Calculated properties

compound & space group & system & theory & remark & result & experiment \\
\hline
Y$_2$Ru$_5$InSi$_2$ & P4/mbm & - & DFT (r2SCAN) & - & DOS at the Fermi level 0.54 per eV per atom & - \\
AlB2-type YSi$_2$(11$\bar{2}$0)/pyrochlore La$_2$Zr$_2$O$_7$(110) & - & - & r²SCAN+rVV10 & - & shortest film–substrate distance 2.17 Å; interfacial dipole 0.98 eV & - \\
BaRhZn$_3$ & C2/m & - & DFT (r2SCAN) & - & absorptive part of the interband relative permittivity at 3 eV 6.5; absorptive part of the interband relative permittivity at 5 eV 4.8 & - \\
TlFeBr$_4$ & Pnna & - & r²SCAN+U+rVV10 & - & energy above the convex hull 6 meV atom⁻¹; mass per unit volume 4.91 g/cm^3; spin-orbit-corrected formation energy per atom -0.741 eV/atom & - \\
Sc3CuO & Cmcm & - & DFT (r2SCAN) & - & shear modulus G 54 GPa; Young's modulus of elasticity 140 GPa & - \\
Cd2Sn2AsP3 & C2 & - & r²SCAN+rVV10 & - & C46 0.1 GPa & - \\
RbNa$_2$AuO$_2$ & Pnnm & - & DFT (r2SCAN) & - & atomic volume 18.8 Å3/atom & volume 18.90 Å³/atom (diffraction) \\
Mg3Nb2O8 & Cmce & O vacancy, site 8f at 0 0.24 0.23 & DD-RSH-CAM & further charges may be stable & (2+/+) CTL above the VBM 5.50 eV; (2+/+) CTL below the CBM 2.45 eV; (+/0) CTL above the VBM 5.66 eV; (+/0) CTL below the CBM 2.29 eV; (0/-) CTL above the VBM 6.69 eV; (0/-) CTL below the CBM 1.26 eV & - \\